DFT results

formula & symmetry & system & method & remark & result & measured \\
\hline
Rb5CuBiAs & R3m & - & DFT-PBEsol & - & me* 0.15 m_e & - \\
Ti3SnO8 & Immm & - & DFT (r2SCAN) & - & EFG tensor eigenvalue Vzz for Sn 3.62 ×10²¹ V/m²; asymmetry parameter η of the Sn EFG tensor 0.67 & - \\
Y4CI5 & C2/m & - & r2SCAN+rVV10 & - & V/N 30.4 Å3/atom & - \\
ZnFeCrO4 spinel & Imma & - & r2SCAN+U & - & formation energy per atom -1.98 eV/atom & - \\
a-Ge-Se-Te-As (30 at.% Se, 26 at.% Te and 10 at.% As, balance Ge) & - & - & r2SCAN+rVV10 & a learned potential made the glass & cv (harmonic, 100 K) 0.202 J/(g K); cv (harmonic, 150 K) 0.237 J/(g K); cv (harmonic, 200 K) 0.254 J/(g K); cv (harmonic, 250 K) 0.262 J/(g K); cv (harmonic, 300 K) 0.268 J/(g K); cv (harmonic, 400 K) 0.273 J/(g K) & - \\
Nb4CuSi & P4/mcc & isolated Zn solute atom & DFT (r2SCAN) & it replaces Cu; with a chemical potential of -0.03 eV for the replaced atom & heat of solution with respect to the pure elemental solute -0.39 eV & - \\
Y2OS2 & P21/c & vacancy on the O sublattice & r2SCAN with HSE06 band edges & further charges may be stable & N_unpaired (q = +2) 0.00; N_unpaired (q = +1) 1; N_unpaired (q = 0) 0.00 & - \\
V5P9 & Cm & - & DFT (r2SCAN) & - & reflectance at a wavelength of 58.4 nm from time-dependent density functional theory 38.7 %; reflectance at a wavelength of 30.4 nm from time-dependent density functional theory 0.15 %; TDDFT absorption depth at 58.4 nm 12.2 nm; TDDFT absorption depth at 30.4 nm 52.2 nm & - \\
PtAuAg2 & R-3m & - & AM05 & - & electronic density of states near the Fermi level (within about 0.2 eV) 0.345 states/eV per atom; average Fermi velocity 9.538 10⁵ m/s & - \\
C2221 Y3TaO7(110) deposited on P63/mmc MoTe2(0001) & - & - & r2SCAN+rVV10 & - & ideal work of separation 0.487 J/m^2; shortest nearest-neighbor distance across the interface 3.22 Å; interface dipole 0.120 eV & - \\
La4AsP2Te & P2/m & - & r2SCAN+rVV10 & - & band center ε_4p − EF of occupied As states -2.14 eV; occupation n_3p per P atom 3.8; band center ε_3p − EF of occupied P states -2.44 eV; occupation n_5s per Te atom 1.6; band center ε_5s − EF of occupied Te states -11.82 eV; occupation n_5p per Te atom 4.4 & - \\
PbHfS3 & R-3c & - & DFT (r2SCAN) & - & calculated lowest direct bandgap 1.741 eV & - \\
Ba2TiO3F & P4/nmm & - & r2SCAN+U & - & highest spin moment in any atom-centred sphere 0.65 μ_B & - \\
Zr4NbN4 & I4/m & - & PBEsol+DMFT & - & max. long-lived d moment (PM state) 0.142 μ_B; largest unscreened (instantaneous) d-shell local moment 1.664 μ_B; mass enhancement m*/m 1.052 & - \\
Zr2Al4C5 & R-3m & - & HSE06 + SOC & - & conductivity-to-relaxation-time ratio (undoped, a direction, 300 K) 110 ×10¹⁸ per Ω m s; conductivity-to-relaxation-time ratio (undoped, a direction, 600 K) 110 ×10¹⁸ per Ω m s; conductivity-to-relaxation-time ratio (undoped, a direction, 900 K) 120 ×10¹⁸ per Ω m s; undoped electrical conductivity over relaxation time along the c axis at 300 K 32 ×10¹⁸ per Ω m s; undoped electrical conductivity over relaxation time along the c axis at 600 K 29 ×10¹⁸ per Ω m s; undoped electrical conductivity over relaxation time along the c axis at 900 K 26 ×10¹⁸ per Ω m s & - \\
magnesium silicon phosphide & Pna21 & P interstitial & r2SCAN with HSE06 band edges & further charges may be stable & acceptor ionization energy (0/-1) 1.22 eV; (0/-1) CTL below the CBM 1.33 eV & - \\
TiTaSbO6 & P-1 & - & r2SCAN shifted to the HSE06 gap & - & static refractive index n(0) 2.29; electronic contribution to the dielectric constant 5.24; refractive index at 589 nm 2.38; long-wavelength Δn 0.103; 589 nm birefringence 0.125; Abbe number (νd) 20 & - \\
InBiO2 & P63/mmc & biaxially strained by -1.2% in the (11-20) plane & DFT (r2SCAN) & - & lattice strain Δd/d0 of the (11-20) planes 1.389 % & - \\
C10H24Cl4CuN4S2 & P-1 & - & r2SCAN+rVV10 shifted to the HSE06 gap & - & photon energy hν at the 1 per micron onset of direct absorption 3.06 eV; calculated energy difference ΔE (absorption onset minus band gap) 0.02 eV; photon energy hν at the 10 per micron onset of direct absorption 4.05 eV; coefficient of direct absorption for 589 nm light 0.00 per μm; η_max of an ideal 0.5 μm thick solar cell (direct transitions only) 1.2 % & - \\
Sc3ZrTi2N6 & C2/m & - & DFT (r2SCAN) & - & optical reflectivity R at 450 nm 18 %; optical reflectivity R at 550 nm 15 %; optical reflectivity R at 633 nm 39 %; optical reflectivity R at 650 nm 50 % & - \\
In2BiS & R-3m & - & DFT (r2SCAN) & - & ρ_calc 7.381 g/cm3; mean NN distance 2.935 Å; length of lattice vector a 4.153 Å; lattice parameter c 21.27 Å; average nearest-neighbor distance at the 6-coordinate S site 2.885 Å & - \\
YCoC & P4/mmm & - & DFT (r2SCAN) & - & B0 134 GPa & - \\
Co2Ga & I4/mmm & - & r2SCAN + SOC & - & spin part of the magnetisation 1.08 T & - \\
C11H11Fe2NO7S2 & P-1 & - & r2SCAN+rVV10 & - & EFG tensor eigenvalue Vzz for N -11.9 ×10²¹ V/m²; asymmetry parameter η of the N EFG tensor 0.02; unsigned quadrupole coupling constant (QCC) of N 5.87 MHz; highest nuclear quadrupole resonance frequency of nitrogen 4.43 MHz & - \\
Pd2AuZn5 & I4/mmm & - & DFT (r2SCAN) & - & average Bader charge of Pd -0.50 e; average Bader charge of Au -0.91 e; average Bader charge of Zn 0.38 e & - \\
ZrNi4In & F-43m & Al substituting for In, 1 in 4 & DFT-PBEsol & - & energy of substitution -0.54 eV & - \\
double perovskite Sr2FeIrO6 & C2/m & - & DFT (r2SCAN) & - & avg. spin mag. moment per Fe (own + induced) 6.97 μ_B & - \\
BaF2 & P-62m & - & DFT (r2SCAN) & - & V/N 17.8 Å3/atom & BaF2 (Fm-3m): volume = 19.86 Å³/atom (diffraction) \\
CuIn4AlTe8 & P-42m & - & DFT-PBEsol & without LO-TO splitting & ω_max(Γ) 309 cm-1 & - \\
Na4LiPa3S8 & R-3m & - & hybrid DFT (HSE06) & - & calculated energy band gap 0.00 eV & - \\
Hf3C2N & P-3m1 & - & HSE12s & - & electronic density of states near the Fermi level (within about 0.2 eV) 0.127 states/eV per atom & - \\
Ni3Ag6Sn2Bi & P3m1 & - & DFT (r2SCAN) & - & length of lattice vector a 4.470 Å; lattice parameter c 12.19 Å; ρ_calc 9.993 g/cm3; mean NN distance 2.669 Å & - \\